Computed values

AgAu2Zn (P4/mmm) | r2SCAN | energy above hull 0.0 meV/atom | cohesive energy 2.96 eV/atom | states at Fermi level 0.25 per eV per atom | unenhanced Sommerfeld coefficient 2.40 mJ/(mol K²) | density 14.27 g/cm³ | formation energy with spin-orbit coupling -0.164 eV/atom
Ti5Ni3 (I4/mcm) | r2SCAN | energy above hull 50 meV/atom | cohesive energy 4.93 eV/atom | states at Fermi level 1.27 per eV per atom | unenhanced Sommerfeld coefficient 24.00 mJ/(mol K²) | density 6.02 g/cm³
Y7CuS5 (Cmcm) | r2SCAN | energy above hull 3 meV/atom | cohesive energy 5.45 eV/atom | states at Fermi level 0.52 per eV per atom | unenhanced Sommerfeld coefficient 15.9 mJ/(mol K²) | density 4.81 g/cm³
LaCu2SbAs (P4/nmm, tetragonal) | r2SCAN | energy above hull 60 meV/atom | cohesive energy 4.11 eV/atom | states at Fermi level 0.20 per eV per atom | unenhanced Sommerfeld coefficient 2.35 mJ/(mol K²) | density 7.58 g/cm³ | formation energy with spin-orbit coupling -0.686 eV/atom
Na2Cu2Se3 (C2/m, monoclinic) | r2SCAN | energy above hull 21 meV/atom | cohesive energy 3.17 eV/atom | states at Fermi level 0.53 per eV per atom | unenhanced Sommerfeld coefficient 8.82 mJ/(mol K²) | density 4.72 g/cm³
Hf2WB6 (P6/mmm, hexagonal) | r2SCAN | energy above hull 106 meV/atom | cohesive energy 7.16 eV/atom | states at Fermi level 0.26 per eV per atom | unenhanced Sommerfeld coefficient 5.40 mJ/(mol K²) | density 11.81 g/cm³ | formation energy with spin-orbit coupling -0.723 eV/atom
MgIrPtZn (F-43m, cubic) | r2SCAN | energy above hull 60 meV/atom | cohesive energy 4.51 eV/atom | states at Fermi level 0.27 per eV per atom | unenhanced Sommerfeld coefficient 2.52 mJ/(mol K²) | density 13.88 g/cm³ | formation energy with spin-orbit coupling -0.486 eV/atom
La2RuAuIn (P21/m, monoclinic) | r2SCAN | energy above hull 41 meV/atom | cohesive energy 4.61 eV/atom | states at Fermi level 0.54 per eV per atom | unenhanced Sommerfeld coefficient 6.40 mJ/(mol K²) | density 8.92 g/cm³ | formation energy with spin-orbit coupling -0.616 eV/atom
La2YRhAl3Si2 (Amm2) | r2SCAN | energy above hull 43 meV/atom | cohesive energy 4.98 eV/atom | states at Fermi level 0.33 per eV per atom | unenhanced Sommerfeld coefficient 7.11 mJ/(mol K²) | density 5.27 g/cm³
Sc3CoGa3Ge2 (P-62m, hexagonal) | r2SCAN | energy above hull 0.0 meV/atom | cohesive energy 4.38 eV/atom | states at Fermi level 0.26 per eV per atom | unenhanced Sommerfeld coefficient 5.58 mJ/(mol K²) | density 6.08 g/cm³
Sr3LaFe4O12 (Im-3m, cubic) | r²SCAN+U | energy above hull 0.0 meV/atom | states at Fermi level 0.12 per eV per atom | unenhanced Sommerfeld coefficient 5.6 mJ/(mol K²) | density 5.85 g/cm³
Mn2Pd4Au3 (C2/m) | r2SCAN | energy above hull 17 meV/atom | cohesive energy 4.04 eV/atom | states at Fermi level 0.26 per eV per atom | unenhanced Sommerfeld coefficient 5.49 mJ/(mol K²) | density 13.19 g/cm³ | formation energy with spin-orbit coupling -0.360 eV/atom
Ge3AsTe4 (Imm2, orthorhombic) | r²SCAN+rVV10 | energy above hull 84 meV/atom | cohesive energy 3.13 eV/atom | states at Fermi level 0.32 per eV per atom | unenhanced Sommerfeld coefficient 6.00 mJ/(mol K²) | density 6.40 g/cm³ | formation energy with spin-orbit coupling 0.036 eV/atom
Sc6Ge2AsS3 (C2/m) | r2SCAN | energy above hull 12 meV/atom | cohesive energy 5.29 eV/atom | states at Fermi level 0.20 per eV per atom | unenhanced Sommerfeld coefficient 5.8 mJ/(mol K²) | density 4.18 g/cm³
La2MgAg4Zn3 (P-4m2, tetragonal) | r2SCAN | energy above hull 60 meV/atom | cohesive energy 2.80 eV/atom | states at Fermi level 0.69 per eV per atom | unenhanced Sommerfeld coefficient 16.2 mJ/(mol K²) | density 7.15 g/cm³
Fe3NiSi (P213) | r2SCAN | energy above hull 4 meV/atom | cohesive energy 4.92 eV/atom | states at Fermi level 0.71 per eV per atom | unenhanced Sommerfeld coefficient 8.40 mJ/(mol K²) | density 7.31 g/cm³
Pt4CuAu (P4/mmm, tetragonal) | r2SCAN | energy above hull 72 meV/atom | cohesive energy 5.03 eV/atom | states at Fermi level 1.24 per eV per atom | unenhanced Sommerfeld coefficient 17.46 mJ/(mol K²) | density 19.16 g/cm³ | formation energy with spin-orbit coupling -0.031 eV/atom
PuZrAs2 (R-3m) | r2SCAN | energy above hull 0.0 meV/atom | cohesive energy 5.11 eV/atom | states at Fermi level 0.18 per eV per atom | unenhanced Sommerfeld coefficient 1.68 mJ/(mol K²) | density 8.90 g/cm³ | formation energy with spin-orbit coupling -1.431 eV/atom
Ba2AuGeSi2 (Fmmm, orthorhombic) | r2SCAN | energy above hull 0.0 meV/atom | cohesive energy 4.13 eV/atom | states at Fermi level 0.15 per eV per atom | unenhanced Sommerfeld coefficient 2.10 mJ/(mol K²) | density 6.21 g/cm³ | formation energy with spin-orbit coupling -0.692 eV/atom
HfTiCSb (P-3m1, trigonal) | r2SCAN | energy above hull 41 meV/atom | cohesive energy 6.09 eV/atom | states at Fermi level 0.59 per eV per atom | unenhanced Sommerfeld coefficient 5.56 mJ/(mol K²) | density 9.27 g/cm³ | formation energy with spin-orbit coupling -0.786 eV/atom
Hf3Bi2Te2 (C2/m, monoclinic) | r²SCAN+rVV10 | energy above hull 71 meV/atom | cohesive energy 4.82 eV/atom | states at Fermi level 0.62 per eV per atom | unenhanced Sommerfeld coefficient 10.29 mJ/(mol K²) | density 10.6 g/cm³ | formation energy with spin-orbit coupling -0.505 eV/atom
Sr4MgZn (P4/mmm, tetragonal) | r2SCAN | energy above hull 25 meV/atom | cohesive energy 1.80 eV/atom | states at Fermi level 0.92 per eV per atom | unenhanced Sommerfeld coefficient 13.02 mJ/(mol K²) | density 3.02 g/cm³
WIr (P4/mmm, tetragonal) | r2SCAN | energy above hull 6 meV/atom | cohesive energy 7.84 eV/atom | states at Fermi level 0.40 per eV per atom | unenhanced Sommerfeld coefficient 1.88 mJ/(mol K²) | density 20.98 g/cm³ | formation energy with spin-orbit coupling -0.286 eV/atom
Sc3SiS2 (Immm) | r2SCAN | energy above hull 10 meV/atom | cohesive energy 5.48 eV/atom | states at Fermi level 0.29 per eV per atom | unenhanced Sommerfeld coefficient 4.02 mJ/(mol K²) | density 3.36 g/cm³
TaNi4Au (F-43m) | r2SCAN | energy above hull 0.0 meV/atom | cohesive energy 5.24 eV/atom | states at Fermi level 0.66 per eV per atom | unenhanced Sommerfeld coefficient 9.42 mJ/(mol K²) | density 13.72 g/cm³ | formation energy with spin-orbit coupling -0.247 eV/atom
Sr2CaPd6PtB2 (R-3m, rhombohedral) | r2SCAN | energy above hull 19 meV/atom | cohesive energy 4.69 eV/atom | states at Fermi level 0.17 per eV per atom | unenhanced Sommerfeld coefficient 4.7 mJ/(mol K²) | density 8.62 g/cm³ | formation energy with spin-orbit coupling -0.657 eV/atom
Sc2NbRu5B2 (P4/mbm, tetragonal) | r2SCAN | energy above hull 10 meV/atom | cohesive energy 6.44 eV/atom | states at Fermi level 0.61 per eV per atom | unenhanced Sommerfeld coefficient 14.4 mJ/(mol K²) | density 8.69 g/cm³
SnTaS2 (P-6m2, hexagonal) | r2SCAN | energy above hull 4 meV/atom | cohesive energy 5.22 eV/atom | states at Fermi level 0.26 per eV per atom | unenhanced Sommerfeld coefficient 2.48 mJ/(mol K²) | density 7.19 g/cm³ | formation energy with spin-orbit coupling -0.936 eV/atom; vs experiment: SnTaS2 (P63/mmc): Sommerfeld coefficient = 4.44 mJ/(mol K²) (at a low temperature, from the heat capacity, on a single crystal), density = 7.31 g/cm³ (density from cell, neutron powder diffraction)
Mg2PtZn3 (R-3m, rhombohedral) | r2SCAN | energy above hull 0.0 meV/atom | cohesive energy 2.74 eV/atom | states at Fermi level 0.27 per eV per atom | unenhanced Sommerfeld coefficient 3.78 mJ/(mol K²) | density 7.66 g/cm³ | formation energy with spin-orbit coupling -0.477 eV/atom
Hf6CrTe2 (P-62m, hexagonal) | r2SCAN | energy above hull 65 meV/atom | cohesive energy 5.46 eV/atom | states at Fermi level 0.57 per eV per atom | unenhanced Sommerfeld coefficient 12.06 mJ/(mol K²) | density 12.2 g/cm³ | formation energy with spin-orbit coupling -0.321 eV/atom
Ba6IrPdAu2 (R3, rhombohedral) | r2SCAN | energy above hull 49 meV/atom | cohesive energy 3.51 eV/atom | states at Fermi level 0.69 per eV per atom | unenhanced Sommerfeld coefficient 16.3 mJ/(mol K²) | density 6.13 g/cm³ | formation energy with spin-orbit coupling -0.459 eV/atom
SrAgAu (P-6m2, hexagonal) | r2SCAN | energy above hull 17 meV/atom | cohesive energy 3.25 eV/atom | states at Fermi level 0.32 per eV per atom | unenhanced Sommerfeld coefficient 2.25 mJ/(mol K²) | density 8.39 g/cm³ | formation energy with spin-orbit coupling -0.554 eV/atom